Fe3Sn (P63/mmc)
functional: DFT-PBEsol
near-Fermi-level density of states (DOS, window half-width ≈ 0.4 eV): 0.768 states/eV per atom
degree of spin polarisation around E_F: -25.58 %
maximum spin magnetic moment on a single atom: 2.212 μ_B
observed: ordered moment 2.27 μB (single crystal, for Fe, 2 K, SQUID saturation magnetisation per Fe)

TiIrZnAl (F-43m)
functional: DFT (r2SCAN)
one-dimensional r.m.s. amplitude of vibration of titanium atoms at 0 K: 0.040 Å
one-dimensional r.m.s. amplitude of vibration of iridium atoms at 0 K: 0.030 Å
one-dimensional r.m.s. amplitude of vibration of zinc atoms at 0 K: 0.047 Å
one-dimensional r.m.s. amplitude of vibration of aluminum atoms at 0 K: 0.049 Å

Ni₂InAlO₅ (No. 12)
functional: r2SCAN+U
V/N: 10.6 Å³ per atom

Y₂ScRhAl₃Si₂ (No. 38)
functional: DFT (r2SCAN)
average interband contribution to Im(ε) in the 800–2500 nm range: 17

Y₅RhAu₄ (No. 123)
functional: DFT-PBEsol
formation energy from the elements: -0.85 eV atom⁻¹

Ni3Ag3Sn2 (P-6m2)
functional: r2SCAN+rVV10
near-Fermi-level density of states (DOS, window half-width ≈ 0.2 eV): 0.574 states/eV per atom

HgCu (No. 187)
functional: DFT (LDA)
formation energy from the elements: 0.17 eV atom⁻¹

PuMoB4 (Pbam), (100) surface, ending in B (out of PuMoB2) over B, PuMoB (out of PuMoB2) and B
functional: DFT (r2SCAN)
γ_surf: 2.72 J/m^2

Mg2Hg2STe3 (Pmm2)
functional: hybrid DFT (HSE06)
frequency of the lowest Γ-point optical mode (negative values denote imaginary frequencies): 18.42 cm^-1

TlScSe₂ (No. 166)
functional: HSE06 with spin–orbit coupling
undoped electrical conductivity over relaxation time at 600 K: 0.0013 ×10¹⁸ per Ω m s
undoped electrical conductivity over relaxation time at 900 K: 0.041 ×10¹⁸ per Ω m s

MgVNi₂ (No. 123)
functional: DFT (r2SCAN)
remark: With all its spins parallel, the crystal lies 6.4 meV per spin above this order in r2SCAN, which is far less than in the model. So its spins don't follow the model, and none of these values can be relied on
mean V spin magnetic moment including the spin polarization it induces: 0.63 μ_B

C₁₂H₁₇ClFNO (No. 4)
functional: r2SCAN+rVV10
magnitude of C_Q(N): 0.963 MHz
position of the highest-frequency peak in the nitrogen NQR spectrum: 0.947 MHz
Cl-site V_zz: 4.10 ×10²¹ V/m²
Cl-site field-gradient asymmetry parameter: 0.34
magnitude of C_Q(Cl): 8.10 MHz
position of the highest-frequency peak in the chlorine NQR spectrum: 4.13 MHz

Pb₀.₉₃₃Cd₀.₀₆₇S (No. 225), random alloy
functional: r2SCAN+rVV10
formation energy from the elements: -0.67 eV atom⁻¹

MnCu₅ (No. 12)
functional: DFT (r2SCAN)
saturation magnetization: 0.67 T
spin polarization of the density of states at the Fermi level: -23 %

SrZrF6 (Fm-3m)
functional: r2SCAN with spin–orbit coupling
valence-band spin splitting: 0.00 meV
valence-band spin-splitting coefficient α: 0.00 eV Å
spin-orbit split-off energy of the conduction band: 0.10 eV
spin splitting of the conduction band: 0.00 meV
conduction band spin splitting parameter α_c: 0.00 eV Å

Sc₇Hf₁₂TiMo₄N₂₄ (No. 5)
functional: DFT (r2SCAN)
largest site-resolved magnetic moment: 0.39 μ_B
energy gain of the FM state over the most stable alternative spin configuration: -9 meV per magnetic atom